- InYSe2 (Cmme): r2SCAN average volume per atom 26 Å^3/atom
- CoB2 (Pmmn): r2SCAN average volume per atom 8 Å^3/atom
- CaMgZn2Al (I-4m2): PBEsol (remark: doubtful: two programs disagree under PBEsol) average volume per atom 20 Å^3/atom
- BaTa2O6 (barium metatantalate) (Fm-3m): r2SCAN average volume per atom 14 Å^3/atom
- Y2GeO5 (yttrium oxyorthogermanate) (Pnma): r2SCAN average volume per atom 13 Å^3/atom; vs measured: Y2GeO5 (C2/c): volume 14.09 Å³/atom (300 K, diffraction)
- B4NP2As (Pmm2): r²SCAN+SOC average volume per atom 11 Å^3/atom
- wurtzite boron phosphide, (11-20) biaxial strain, ε = +1.5%: GFN1-xTB (tight binding) average volume per atom 12 Å^3/atom; vs measured: unstrained BP (F-43m): volume 11.68 Å³/atom (diffraction)
- ZnHfO3 (R3c): LDA average volume per atom 11 Å^3/atom
- InB3N4 (P-43m): r2SCAN average volume per atom 8 Å^3/atom
- Ba3Pd4Zn4 (I-43m): r²SCAN+SOC average volume per atom 23 Å^3/atom
- YGaCO (P63mc): r2SCAN average volume per atom 14 Å^3/atom
- NaSbSe2 (R-3m): BEEF-vdW average volume per atom 27 Å^3/atom
- Ge3Se2S (Amm2), (001) biaxial strain, ε = +0.8%: r²SCAN+rVV10 average volume per atom 23 Å^3/atom
- NbW8 (I4/mmm): r2SCAN average volume per atom 16 Å^3/atom
- MnCoPtAl (F-43m): WC average volume per atom 13 Å^3/atom
- NbHf2Te3SSe2 (Cm): HSE06+D3(BJ) average volume per atom 24 Å^3/atom
- CoVO4 (Cmcm): r²SCAN+rVV10 average volume per atom 10 Å^3/atom
- Ni2PdTiO6 (R3): r²SCAN+U average volume per atom 10 Å^3/atom
- Zn6SeTe5 (P-4m2): PBEsol average volume per atom 27 Å^3/atom
- CS2 (Cmce), +1.5% biaxial strain in the (010) plane: rVV10 average volume per atom 25 Å^3/atom
- MgMo2Si2 (P4/mbm): r2SCAN average volume per atom 15 Å^3/atom
- Mg3ZnSTe3 (Pmm2): r2SCAN average volume per atom 29 Å^3/atom
- La2Mn2Si2C (C2/m): r2SCAN average volume per atom 19 Å^3/atom
- alpha-tin(II) sulfide (Pnma): r²SCAN+rVV10 average volume per atom 25 Å^3/atom; vs measured: volume 24.19 Å³/atom (diffraction)
- LaYAgAl (F-43m): r2SCAN average volume per atom 26 Å^3/atom
- rutile vanadium dioxide: PBEsol average volume per atom 10 Å^3/atom; vs measured: volume 9.77 Å³/atom (diffraction)
- Cu2GeSe3 (copper germanium selenide) (Cm): PBEsol average volume per atom 21 Å^3/atom; vs measured: Cu2GeSe3 (Cc): volume 21.48 Å³/atom (293 K, diffraction)
- Cd3HgSeS3 (P1): MACE-MPA-0 (machine-learned potential) average volume per atom 27 Å^3/atom
- BaMgPd2Zn2 (P-3m1), (11-20) biaxial strain, ε = +1%: GAM average volume per atom 23 Å^3/atom
- InMo3O6 (P-62m): r2SCAN average volume per atom 15 Å^3/atom
- Au2OsO6 (P-1), no spin: r2SCAN average volume per atom 17 Å^3/atom
- Hf3Fe6H8 (I41/a): r2SCAN average volume per atom 9 Å^3/atom